[DD-RSH-CAM] CsKLi2Se2 [P4mm]: computed minimum direct band gap = 3.941 eV
[DFT (LDA)] ordered Cu2Cd0.5Hg0.5Cl4 [Amm2]: computed minimum direct band gap = 0.301 eV
[HISS] CdGeIn4O8 [R3m]: computed minimum direct band gap = 2.534 eV
[LDA (VWN)] 2H delafossite GaCuO2: computed minimum direct band gap = 1.664 eV; vs experimental value: GaCuO2 (Pna21): band gap 1.47 eV (powder, diffuse reflectance absorption edge)
[r²SCAN+rVV10] Al2SeS [R3m], on the lattice of In2SeS: computed minimum direct band gap = 0.688 eV
[GAM] ThHfCl8 [I-4m2], (110) plane strained biaxially by +1%: computed minimum direct band gap = 3.237 eV
[optB86b-vdW] SnPb2SSe2 [P-3m1], under biaxial strain of +2% in the (10-10) plane, other dimensions fixed (remark: doubtful: the gap is so narrow that the bands may be crossed or inverted): computed minimum direct band gap = 0.159 eV
[r²SCAN0] BiSI [P3m1]: computed minimum direct band gap = 3.526 eV; vs experimental value: BiSI (Pnma): smallest direct gap 1.63 eV (room-temperature photoluminescence peak)
[DFT (LDA)] Ge2As2Te5 [P-3m1], uniaxial strain ε = +0.5% along [0001]: computed minimum direct band gap = 0.393 eV
[DFT-HSE06] B5AlN4P2 [R3], (0001) plane strained biaxially by -0.5%: computed minimum direct band gap = 3.583 eV, hole effective mass m_h* harmonically averaged over directions = 0.765 mₑ, energy relative to the unstrained structure = 1.034 meV atom⁻¹, average in-plane stress (σ_xx + σ_yy)/2 (tensile > 0) = -3.533 GPa
[DFT-HSE06] ordered Ta0.75Nb0.25CoGe [P-43m], uniaxial strain ε = +0.5% along [110]: computed minimum direct band gap = 1.992 eV, energy relative to the unstrained structure = 0.351 meV atom⁻¹, uniaxial stress σ (positive in tension) = 1.500 GPa
[DFT-HSE06] GaGeTe3 [P-31m]: computed minimum direct band gap = 0.761 eV
[HSE12+SOC] In4GaAs3Sb2 [R3m], (11-20) surface, 4.4 Å film: computed minimum direct band gap = 2.329 eV
[DFT-HSE06] BaS3 [P-421m]: computed minimum direct band gap = 2.444 eV; vs experimental value: BaS3 (P-421m): optical gap 2.6 eV (give or take 0.1, at room temperature, from a Tauc plot of transmittance, on a polycrystalline film)
[r²SCAN+rVV10] M-type TaLuO4, uniaxial strain ε = -1.5% along [001]: computed minimum direct band gap = 4.704 eV
[evGW0@r²SCAN] In2ScYN4 [R-3m]: computed minimum direct band gap = 2.878 eV
[M06-HF] hexagonal GaInO3, shear strain of +1.5% between the [1-100] and [0001] directions: computed minimum direct band gap = 11.68 eV; vs experimental value: unstrained GaInO3 (β-Ga2O3 type, C2/m): band gap 3.3 eV (approximate)
[r²SCAN+D3(BJ)] ordered As2Se1.5Te1.5 [Cm], (100) plane strained biaxially by -1%: computed minimum direct band gap = 0.582 eV
[HSE06+D3] InSbS4 [P2/m], uniaxial strain ε = -1.5% along [010]: computed minimum direct band gap = 1.629 eV, energy relative to the unstrained structure = 2.027 meV atom⁻¹, uniaxial stress σ (positive in tension) = -1.803 GPa
[DFT-r2SCAN] Tl2HSBr [P21/m], (100) surface, 12.0 Å thick film: computed minimum direct band gap = 2.575 eV
[vdW-DF-cx] tetragonal NbYO4 [I41/a]: computed minimum direct band gap = 3.957 eV; vs experimental value: NbYO4 (C2/c): band gap 4.1 eV
[DD-RSH-CAM] ZnCs2I3Cl [Immm]: computed minimum direct band gap = 4.157 eV
[vdW-DF3-opt2] CsKH2 [R3m]: computed minimum direct band gap = 2.558 eV
[M08-SO] hexagonal ZnTe [P63mc], shear strain of +3.38% between the [1-100] and [11-20] directions: computed minimum direct band gap = 3.630 eV; vs experimental value: ZnTe (P63mc): band gap 2.3 eV (nanostructure, micro-photoluminescence of single nanowires at room temperature)
[DFT-HSE06] BaSiTe3 [C2/m]: computed minimum direct band gap = 1.683 eV, hole effective mass m_h* harmonically averaged over directions = 0.476 mₑ
[DFT-HSE06] BaCO3 [R32], keeping the SrCO3 lattice: computed minimum direct band gap = 6.502 eV
[SCAN+rVV10] Pb2CdSnSe4 [R3m], -0.8% uniaxial strain along [0001]: computed minimum direct band gap = 0.439 eV
[r²SCAN+rVV10] Bi3ScO6 [P21/c], (010) surface, 6.2 Å thick film: computed minimum direct band gap = 2.721 eV
[DFT-HSE06] BN [P-6m2]: computed minimum direct band gap = 5.861 eV; vs experimental value: BN (hexagonal (layered), P63/mmc): smallest direct gap 6.42 eV (film, 300 K, photocurrent excitation spectroscopy)
[optB88-vdW] In4Se5S [Cm], +2.4% uniaxial strain along [010]: computed minimum direct band gap = 0.531 eV
[DFT-r2SCAN] ScAgSnS3 [Cmcm]: computed minimum direct band gap = 1.496 eV
[HSE06+D3] InGa2TeSe2 [P3m1], +2% biaxial strain in the (0001) plane: computed minimum direct band gap = 0.606 eV, energy relative to the unstrained structure = 6.199 meV atom⁻¹, average in-plane stress (σ_xx + σ_yy)/2 (tensile > 0) = 1.772 GPa